Formula	Symmetry	Theory	Result	observed
MgFeSnO4	Imma	r2SCAN+U	electron effective mass m* 0.36 m_0	-
magnesium sulfide	F4̄3m, No. 216	r²SCAN	elastic shear modulus 21.2 GPa; Young's modulus 56.9 GPa; Poisson's ratio σ 0.34; calculated density 2.06 g cm⁻³; bulk modulus of elasticity 59.8 GPa; universal elastic anisotropy (A_U) 1.4	MgS (Fm-3m): bulk modulus 78.9 GPa (powder, high-pressure equation of state); MgS (cubic, Fm-3m): density 2.68 g/cm³ (298 K)
CsAsTe₂	P2₁/c, No. 14	r2SCAN+rVV10	ΔE_hull 32 meV atom⁻¹; E_coh 2.77 eV/atom; calculated density 5.03 g cm⁻³; E_form (SOC) -0.557 eV/atom	-
Pb₅Bi₃ intermetallic	I4/mcm, No. 140	r2SCAN+rVV10	calculated density 10.99 g cm⁻³; decomposition energy (negative if stable) 16 meV atom⁻¹; E_coh 2.88 eV/atom; density of states at the Fermi energy 0.49 per eV per atom	-
K₂LiBP₂O₈	P2₁/c, No. 14	r²SCAN	hole effective mass at 2° from the c* axis 9.1 m_0; m_h* (∥ b) 14 m_0; m_h at 2° to [100] 36 m_0	-
Eu₄CmO(BO₃)₃	Cm, No. 8	r²SCAN	calculated smallest direct band-gap energy E_g,dir 0.11 eV	-
Ac(100)/Ru(101̄0) junction, fit 3	-	r2SCAN+rVV10	work of separation 3.44 J m-2; minimum atom–atom distance between film and substrate 2.76 Å; ΔΦ (Ac relative to Ru) -2.14 eV	-
Bi₃Mn₂O₇ (bismuth manganese oxide)	Cm, No. 8	r2SCAN+U	Neel temperature 119 K; mean-field ordering temperature 253 K; Curie–Weiss temperature 167 K; bandwidth of the spin-wave dispersion 62 meV; maximum spin-wave velocity 4.1 km/s	-